DFT results

## In8Mg(110) (space group I4/mmm), top layer 3 In, then MgIn2
r2SCAN results
surface energy: 0.37 J/m2

## Y4BiSb2As (space group P2/m)
r²SCAN+rVV10 results
band centre from the Fermi level (filled shells, Sb 5s): -9.14 eV
electrons per atom (filled shells, Sb 5p): 3.9
band centre from the Fermi level (filled shells, Sb 5p): -2.25 eV
electrons per atom (filled shells, As 4s): 1.6
band centre from the Fermi level (filled shells, As 4s): -10.55 eV
electrons per atom (filled shells, As 4p): 4.0

## 1T-palladium diselenide, +0.75% shear strain between [0001] and [1-100]
HISS results
lowest optical phonon at the zone centre (negative if imaginary): 161.2 cm⁻¹

## GaNb4S8 (space group F-43m)
HSE06 results
volume: 19.2 Å³/atom
lab value: volume = 19.14 Å³/atom (293 K, diffraction)

## Ba2AuGe (space group Cmcm)
r2SCAN results
nearest neighbours (Ge–Ge): 2.69 Å
nearest neighbours (Ba–Au): 3.25 Å

## Zr4BN2 (space group C2/m)
r2SCAN results
density: 6.47 g/cm³
energy above competing phases: 62 meV/atom
cohesive energy: 6.83 eV/atom
states at Fermi level: 0.34 per eV per atom

## lithium metaplumbate, (010)-oriented film, about 14 Å thick, with Cr for the outermost Pb
HISS+SOC results
remark: doubtful: this k-mesh is coarse for a metal
electron affinity: 4.68 eV

## AlMoFe2 (space group Fm-3m)
r2SCAN results
volume that the moments add: 6.69 %
magnetic deformation: 1.34 %

## Ag8Re (space group I4/mmm), on the lattice of RePt8
r2SCAN results
magnetic moment: 0.28 μB/atom

## Mn2CrTi (space group P4/mmm)
r2SCAN results
bulk modulus: 78 GPa

## zinc-blende ZnS (space group F-43m), H_i defect
the study of a defect in DD-RSH-CAM (with r²SCAN's lattice and size correction) results
defect's donor level by DD-RSH-CAM, below the conduction-band bottom: 1.39 eV
defect's acceptor level by DD-RSH-CAM, above the valence-band top: 2.70 eV
defect's deepest level by DD-RSH-CAM, from the nearer band edge: 1.39 eV
formation energy of interstitial H⁺ at the valence-band top, from H2 gas, by DD-RSH-CAM: 0.01 eV

## Cu3PdBa2Sb4 (space group P-4m2), neutral v_Ba defect, 30-atom cell, from the pure elements
SG4 results
remark: doubtful: it includes the strain energy of another functional's geometry
formation energy: 4.16 eV